- Co2ZnAl3 (P4/mmm): r2SCAN meta-GGA C_abs/V of a small sphere in water (400–700 nm) 15 μm²/μm³, C_abs/V of a small sphere in water (700–1350 nm) 4.1 μm²/μm³
- In3Te2Se2 (R-3m): r2SCAN+rVV10 energy width of the hyperbolic regime 0.58 eV, C* 5, L* value 65, redness (a*) 2, yellowness (b*) -5, minimum plasma energy over polarizations 1.34 eV
- AgMoF6 (P-1): r2SCAN+U modulus of rigidity (G) 4.7 GPa, modulus of elasticity in tension 12.7 GPa, Poisson ratio 0.35, mass density 4.26 g/cm^3, B 13.5 GPa, universal anisotropy index A^U 6.8
- K2PtS2(011)/InP(100) interface, coincidence cell 2: r2SCAN+rVV10 work of separation W_sep 0.499 J/m^2, smallest cross-interface atomic separation 2.62 Å, interface dipole -1.67 eV
- CaNi2Zn3 (P6/mmm): r2SCAN+rVV10 magnetic moment 0.00 μB per atom
- ScMgCu2Ga2 (P-3m1): r2SCAN meta-GGA B0 84 GPa
- K2PO4 (P21/c): r2SCAN meta-GGA electron DOS effective mass 15 m_e, electron effective density of states (Nc) at 300 K 1.5e+21 per cm³, CB1–CB2 separation 0.00 eV, effective hole mass 8.4 m_e, mdh* 11 m_e, effective density of states in the valence band at 300 K 9.6e+20 per cm³
- BaAg2Zn3 (P6/mmm): r2SCAN meta-GGA B0 59 GPa
- HfAgAu3 (Amm2): r2SCAN+SOC electronic DOS in a window of about ±0.4 eV centered on the Fermi energy 0.404 states/eV per atom
- Zr4CN3 (Pmmm): LAK computed energy band gap 0.00 eV
- VAlB (Cmcm): r2SCAN meta-GGA occupation n_3d per V atom 4.0, occupied V 3d band centre relative to EF -2.14 eV, occupation n_3p per Al atom 2.2, occupied Al 3p band centre relative to EF -4.13 eV, occupation n_2p per B atom 2.6, occupied B 2p band centre relative to EF -4.89 eV
- Nb3Rh on diamond(111): r2SCAN with HSE06 band edges (remark: this method failed its lab check) electron barrier height 4.05 eV, hole barrier height 1.25 eV
- Na8Sb2S (C2/m): r2SCAN+rVV10 shortest Na–S distance 2.70 Å, shortest Na–Na distance 3.09 Å, shortest Na–Sb distance 3.11 Å
- Cd3Hg3S4Se2 (P3m1): r2SCAN meta-GGA lattice parameter a 4.237 Å, c-axis lattice parameter 20.72 Å, mass density 6.315 g/cm^3, mean NN distance 2.584 Å
- IrPt3Si4 (Pm): r2SCAN meta-GGA cell volume per atom 14.8 Å3/atom
- K2Ca(CO3)2 (R-3m): r2SCAN+rVV10 B0 58 GPa [measured: bulk modulus 46.9 GPa (single crystal, 295 K, single-crystal and powder synchrotron XRD in a diamond anvil cell)]
- YGa2(0001)/AlF3(01-12) interface: r2SCAN+rVV10 (remark: this method failed a lab check: work of separation) work of separation W_sep 1.52 J/m^2
- Ni27MnO28 (C2/m), neutral vacancy on the Ni sublattice: r2SCAN+U net moment change per monovacancy (ΔM_vac) 0.00 μB
- Sn3As2SeS5 (P1), +1% biaxial strain parallel to (010): SOGGA (remark: without LO-TO splitting) top zone-centre optical mode 350 cm^-1
- Ti3Sb/ZnO(10-10) interface: r2SCAN meta-GGA energy per unit interface area -3.15 J/m^2
- GdIr (P63/mmc): r2SCAN meta-GGA magnetic moment 3.51 μB per atom
- LaRu2As2 (I4/mmm): r2SCAN meta-GGA maximum phonon frequency 281 cm^-1, mean phonon frequency 162 cm^-1, Debye temperature θD from the average phonon frequency 312 K, largest gap in the phonon spectrum 31 cm^-1, vibrational zero-point energy 30.2 meV per atom, constant-volume specific heat capacity at 298 K 0.239 J/g·K
- Ba4GaO (Cmcm), (011) surface: r2SCAN meta-GGA surface energy γ 0.24 J/m^2
- Mn(BH4)2 (I41/acd): r2SCAN meta-GGA computed smallest direct band-gap energy Eg,dir 3.50 eV
- Ag2CO3 (P21/m), Cu at an interstitial site: HSE06 hybrid DFT ε(1+/1-) − Ev 1.51 eV, Ec − ε(1+/1-) 0.37 eV
- Cs2PbAt2Cl2 (I4/mmm): r2SCAN shifted to the HSE06 gap + spin-orbit coupling zero-frequency electronic refractive index 2.09, electronic contribution to the dielectric constant 4.35, n(589 nm) 2.29, birefringence Δn at long wavelengths 0.316, birefringence at 589 nm 0.624, absorption threshold for vertical transitions at α = 1 μm⁻¹ 1.87 eV
- La2Cu2O2TeSe (P4mm), p-type transport: HSE06 + spin-orbit coupling (PF/τ)_max (300 K) 4.4 ×10¹⁰ W/(m K² s), (PF/τ)_max (600 K) 16 ×10¹⁰ W/(m K² s), (PF/τ)_max (900 K) 31 ×10¹⁰ W/(m K² s)
- Ca2Ni3Ga4 (Fmmm): r2SCAN meta-GGA absorptive part of the interband relative permittivity at 0.5 eV 107, absorptive part of the interband relative permittivity at 0.75 eV 58, absorptive part of the interband relative permittivity at 1 eV 46, absorptive part of the interband relative permittivity at 1.25 eV 36, absorptive part of the interband relative permittivity at 1.5 eV 30, absorptive part of the interband relative permittivity at 2 eV 18
- K2CdGeS4 (I-4), at the lattice parameters of K2CdGeSe4: r2SCAN meta-GGA softest optical mode frequency at q = 0 (negative if unstable) 42.48 cm^-1, average high-frequency dielectric constant 4.092, long-wavelength index of refraction (isotropic average) 2.023, birefringence (ne − no) -0.098
- LaPdGa (P-6m2): HSE06 hybrid DFT softest optical mode frequency at q = 0 (negative if unstable) 99.14 cm^-1
- Al(100)/Bi2In4S9(100) interface: r2SCAN+rVV10 (remark: this method failed a lab check: work of separation) work of separation W_sep 0.470 J/m^2
- SnPtS2Se2 (C2/m), -0.8% uniaxial strain along [001]: PET-MAD-S 1.6+D3(BJ) (machine-learned potential) softest optical mode frequency at q = 0 (negative if unstable) 87.84 cm^-1